{"formula": "RbBaAlF6", "sg": "P3m1", "xc": "r2SCAN+rVV10", "cell volume per atom [Å³ per atom]": 14}
{"formula": "AlB2-type scandium diboride", "observed": "volume 10.08 Å³/atom (diffraction)", "xc": "PBEsol", "cell volume per atom [Å³ per atom]": 10}
{"formula": "Ti5Nb2B12", "sg": "No. 71", "xc": "r²SCAN", "cell volume per atom [Å³ per atom]": 9}
{"formula": "Zr2NiGa3", "sg": "No. 8", "xc": "r²SCAN", "cell volume per atom [Å³ per atom]": 17}
{"formula": "KInSn2", "sg": "P212121", "xc": "r²SCAN", "cell volume per atom [Å³ per atom]": 32}
{"formula": "CaMgCd2Cl8", "sg": "No. 10", "case": "1:1 superlattice", "xc": "SevenNet-0+D3(BJ) (machine-learned potential)", "cell volume per atom [Å³ per atom]": 25}
{"formula": "YbAuHg", "sg": "No. 189", "xc": "r²SCAN", "cell volume per atom [Å³ per atom]": 23}
{"formula": "Bi3IBr", "sg": "No. 12", "xc": "r2SCAN+rVV10", "cell volume per atom [Å³ per atom]": 37}
{"formula": "calcium disilicide (CaSi2)", "sg": "No. 139", "observed": "CaSi2 (P-3m1): volume 22.25 Å³/atom (diffraction)", "xc": "MACE-MPA-0 (machine-learned potential)", "cell volume per atom [Å³ per atom]": 24}
{"formula": "θ-Al2Cu", "case": "under 3 GPa pressure", "observed": "Al2Cu (I4/mcm) at ambient pressure: volume 14.96 Å³/atom (diffraction)", "xc": "LDA", "cell volume per atom [Å³ per atom]": 14}
{"formula": "MnCrIr2O5F3", "sg": "No. 29", "xc": "r2SCAN+U", "cell volume per atom [Å³ per atom]": 11}
{"formula": "LaRuN2", "sg": "No. 123", "xc": "PBEsol", "cell volume per atom [Å³ per atom]": 14}
{"formula": "B20 PtAl", "sg": "No. 198", "case": "under 7.5 GPa pressure", "xc": "MEAM (force field)", "cell volume per atom [Å³ per atom]": 14}
{"formula": "InAl2P3", "sg": "No. 156", "xc": "r²SCAN", "cell volume per atom [Å³ per atom]": 22}
{"formula": "titanium diantimonide (TiSb2)", "sg": "No. 140", "observed": "volume 21.51 Å³/atom (293 K, diffraction)", "xc": "PBE", "cell volume per atom [Å³ per atom]": 22}
{"formula": "HfZrTiN3", "sg": "I4mm", "xc": "PBE", "cell volume per atom [Å³ per atom]": 11}
{"formula": "AcIn3", "sg": "No. 221", "xc": "r²SCAN", "cell volume per atom [Å³ per atom]": 30}
{"formula": "MoNbSi", "sg": "No. 156", "xc": "r²SCAN", "cell volume per atom [Å³ per atom]": 17}
{"formula": "ordered In0.5Al0.5P", "sg": "No. 156", "xc": "GFN1-xTB (tight binding)", "cell volume per atom [Å³ per atom]": 24}
{"formula": "potassium fluoride (KF)", "sg": "No. 225", "observed": "volume 19.11 Å³/atom (diffraction)", "xc": "PBEsol", "cell volume per atom [Å³ per atom]": 19}
{"formula": "CuAl2-type Zr2Fe", "observed": "volume 19.01 Å³/atom (diffraction)", "xc": "PBEsol", "cell volume per atom [Å³ per atom]": 18}
{"formula": "V", "sg": "Im-3m", "case": "+0.5% uniaxial strain along [001]", "observed": "unstrained V (Im-3m): volume 13.83 Å³/atom (diffraction)", "xc": "PBEsol", "cell volume per atom [Å³ per atom]": 13}
{"formula": "WRu2Al", "sg": "No. 225", "xc": "r²SCAN", "cell volume per atom [Å³ per atom]": 14}
{"formula": "B19 WIr", "sg": "Pmma", "observed": "volume 14.78 Å³/atom (diffraction)", "xc": "r²SCAN", "cell volume per atom [Å³ per atom]": 15}